We ran PBEsol + spin-orbit coupling on La₄CaTe₅ (I4/mmm) and found that its dimensionless electron–phonon coupling (EPC) strength λ is 0.37, its relative contribution of the three lowest phonon branches to λ is 19 %, its superconducting transition temperature is 0.00 K, its anisotropic superconducting transition temperature is 0.00 K, its Sommerfeld constant γ including the electron-phonon factor (1 + λ) is 20 mJ/(K² mol of formula units) and its N(EF) for both spins is 0.61 per eV per atom.

We ran r2SCAN meta-GGA on AuSb2 (Pa-3) and found that its dimensionless electron–phonon coupling (EPC) strength λ is 0.39, its relative contribution of the three lowest phonon branches to λ is 23 %, its superconducting transition temperature is 0.12 K, its anisotropic superconducting transition temperature is 0.17 K, its critical temperature Tc estimated with McMillan's equation is 0.15 K and its Tc (Allen-Dynes) is 0.15 K. When it is measured, the superconducting temperature is 0.58 K.

We ran r2SCAN meta-GGA on Nb₂Te (P4/nmm) and found that its dimensionless electron–phonon coupling (EPC) strength λ is 1.07, its relative contribution of the three lowest phonon branches to λ is 39 %, its superconducting transition temperature is 9.7 K, its anisotropic superconducting transition temperature is 11 K, its critical temperature Tc estimated with McMillan's equation is 9.8 K and its Tc (Allen-Dynes) is 10 K.

When WP₂ (C2/m) is calculated with r2SCAN meta-GGA, the dimensionless electron–phonon coupling (EPC) strength λ is 0.37, the relative contribution of the three lowest phonon branches to λ is 29 %, the superconducting transition temperature is 0.24 K, the anisotropic superconducting transition temperature is 0.25 K, the critical temperature Tc estimated with McMillan's equation is 0.28 K and the Tc (Allen-Dynes) is 0.29 K.

We ran r2SCAN meta-GGA on Ir2Si (Pnma) and found that its dimensionless electron–phonon coupling (EPC) strength λ is 0.47, its relative contribution of the three lowest phonon branches to λ is 15 %, its superconducting transition temperature is 0.82 K, its anisotropic superconducting transition temperature is 0.92 K, its critical temperature Tc estimated with McMillan's equation is 0.92 K and its Tc (Allen-Dynes) is 0.93 K.

When Ca3Ir4Si4 (I-43m) is calculated with PBEsol + spin-orbit coupling, the dimensionless electron–phonon coupling (EPC) strength λ is 0.58, the relative contribution of the three lowest phonon branches to λ is 17 %, the superconducting transition temperature is 2.5 K, the anisotropic superconducting transition temperature is 2.5 K, the critical temperature Tc estimated with McMillan's equation is 3.0 K and the Tc (Allen-Dynes) is 3.0 K.

We ran r2SCAN meta-GGA on AgAl2 (P-3m1) and found that its dimensionless electron–phonon coupling (EPC) strength λ is 0.31, its relative contribution of the three lowest phonon branches to λ is 29 %, its superconducting transition temperature is 0.00 K, its anisotropic superconducting transition temperature is 0.00 K, its Sommerfeld constant γ including the electron-phonon factor (1 + λ) is 2.3 mJ/(K² mol of formula units) and its N(EF) for both spins is 0.25 per eV per atom.

We ran r2SCAN meta-GGA on Al₂Ca₃Si₂ (Immm) and found that its dimensionless electron–phonon coupling (EPC) strength λ is 0.25, its relative contribution of the three lowest phonon branches to λ is 25 %, its superconducting transition temperature is 0.00 K, its anisotropic superconducting transition temperature is 0.00 K, its Sommerfeld constant γ including the electron-phonon factor (1 + λ) is 4.9 mJ/(K² mol of formula units) and its N(EF) for both spins is 0.24 per eV per atom.

We ran r2SCAN meta-GGA on Cu₂Y (Imma) and found that its dimensionless electron–phonon coupling (EPC) strength λ is 0.50, its relative contribution of the three lowest phonon branches to λ is 47 %, its superconducting transition temperature is 0.74 K, its anisotropic superconducting transition temperature is 0.83 K, its critical temperature Tc estimated with McMillan's equation is 0.88 K and its Tc (Allen-Dynes) is 0.90 K.

When MgPt3 (Pm-3m) is calculated with r2SCAN meta-GGA, the dimensionless electron–phonon coupling (EPC) strength λ is 0.51, the relative contribution of the three lowest phonon branches to λ is 36 %, the superconducting transition temperature is 1.1 K, the anisotropic superconducting transition temperature is 1.3 K, the critical temperature Tc estimated with McMillan's equation is 1.2 K and the Tc (Allen-Dynes) is 1.2 K.

When Ni2Ga2Al (P-3m1) is calculated with r2SCAN meta-GGA, the dimensionless electron–phonon coupling (EPC) strength λ is 0.17, the relative contribution of the three lowest phonon branches to λ is 21 %, the superconducting transition temperature is 0.00 K, the anisotropic superconducting transition temperature is 0.00 K, the Sommerfeld constant γ including the electron-phonon factor (1 + λ) is 3.4 mJ/(K² mol of formula units) and the N(EF) for both spins is 0.25 per eV per atom.

When hexagonal TaB₂ is calculated with PBEsol + spin-orbit coupling, the dimensionless electron–phonon coupling (EPC) strength λ is 0.89, the relative contribution of the three lowest phonon branches to λ is 72 %, the superconducting transition temperature is 11 K, the anisotropic superconducting transition temperature is 12 K, the critical temperature Tc estimated with McMillan's equation is 13 K and the Tc (Allen-Dynes) is 14 K.

We ran r2SCAN meta-GGA on Al₃Zr₂ (Fdd2) and found that its dimensionless electron–phonon coupling (EPC) strength λ is 0.32, its relative contribution of the three lowest phonon branches to λ is 25 %, its superconducting transition temperature is 0.00 K, its anisotropic superconducting transition temperature is 0.00 K, its Sommerfeld constant γ including the electron-phonon factor (1 + λ) is 7.6 mJ/(K² mol of formula units) and its N(EF) for both spins is 0.49 per eV per atom.

When D0a Cu₃Ti is calculated with r2SCAN meta-GGA, the dimensionless electron–phonon coupling (EPC) strength λ is 0.34, the relative contribution of the three lowest phonon branches to λ is 32 %, the superconducting transition temperature is 0.00 K, the anisotropic superconducting transition temperature is 0.00 K, the Sommerfeld constant γ including the electron-phonon factor (1 + λ) is 8.0 mJ/(K² mol of formula units) and the N(EF) for both spins is 0.64 per eV per atom.

We ran r2SCAN meta-GGA on RhHo₂Si₃ (P6₃/mmc) and found that its dimensionless electron–phonon coupling (EPC) strength λ is 0.25, its relative contribution of the three lowest phonon branches to λ is 5 %, its Tc (superconducting, no 4f moments) is 0.00 K, its anisotropic-gap critical temperature with the 4f electrons treated as non-magnetic is 0.00 K, its Sommerfeld constant γ including the electron-phonon factor (1 + λ) is 4.1 mJ/(K² mol of formula units) and its N(EF) for both spins is 0.23 per eV per atom.